DFT results

Q: What does r²SCAN give for Tb2O2Se (space group P-3m1)?
A: The energy separation between the two highest valence bands is 0.00 eV.

Q: What does optB88-vdW give for a slab cut parallel to the (110) plane of PtAl (about 9 Å thick, with Si for the outermost Al)?
A: The vacuum work function is 5.13 eV.

Q: What does evGW0@r2SCAN give for CuCdHgGaS₄ (space group I4̄)?
A: The calculated band gap is 0.99 eV.

Task: estimate the r²SCAN result for Cs₂YReN₄ (space group Pmn2₁).
Answer: optical dielectric constant calculated with r2SCAN 4.80

Task: estimate the r2SCAN+U result for LiV₂O₅ (space group Pmn2₁).
Answer: elastic constant C11 181 GPa, elastic constant C12 38.5 GPa, elastic constant C13 90.1 GPa, elastic constant C22 49.9 GPa, elastic constant C23 22.6 GPa and elastic constant C33 172 GPa

Task: estimate the r²SCAN result for EuHf₂N₃ (space group P3̄m1).
Answer: atomic volume 13.0 Å³/atom

Q: What does r²SCAN give for CdGaON (space group Pca2₁)?
A: The root-mean-square displacement of cadmium atoms along a at 298 K is 0.093 Å, the RMS atomic displacement (Cd, b axis, 298 K) is 0.079 Å, the u_rms of Cd along c at 298 K is 0.100 Å, the root-mean-square displacement of gallium atoms along a at 298 K is 0.066 Å, the RMS atomic displacement (Ga, b axis, 298 K) is 0.069 Å and the u_rms of Ga along c at 298 K is 0.067 Å.

Q: What does r²SCAN give for a-Cu₆₄P₂₃Ti₁₃ (remark: a learned potential made the glass; the alloy has partly unmixed)?
A: The density is 6.89 g/cc.

Task: estimate the r2SCAN+rVV10 with HSE06 band edges result for a Se antisite on the Hg site in MgHg₂Se₃ (space group Imm2) (remark: further charges may be stable).
Answer: no. of unpaired e⁻ (charge +2) 0.00, no. of unpaired e⁻ (charge +1) 1 and no. of unpaired e⁻ (charge 0) 0.00

Q: What does r²SCAN give for Sr₂RhIr₃Ge₄ (space group P4̄m2)?
A: The avg. Bader charge (Sr) is 1.41 e, the avg. Bader charge (Rh) is -0.53 e, the avg. Bader charge (Ir) is -1.13 e and the avg. Bader charge (Ge) is 0.27 e.

Task: estimate the r²SCAN result for MnGe (space group P6/mmm).
Answer: slope of ln(magnetic moment) vs. ln(volume) 0.84 and incompressibility K 131 GPa
In the lab, MnGe (cubic B20, P213) shows a bulk modulus of 106 GPa (powder, neutron diffraction under pressure).

Q: What does r2SCAN+rVV10 give for BaGdAuSe3 (space group Cmcm)?
A: The first-neighbor distance r(Au–Se) is 2.59 Å, the first-neighbor distance r(Gd–Se) is 2.90 Å and the first-neighbor distance r(Ba–Se) is 3.23 Å.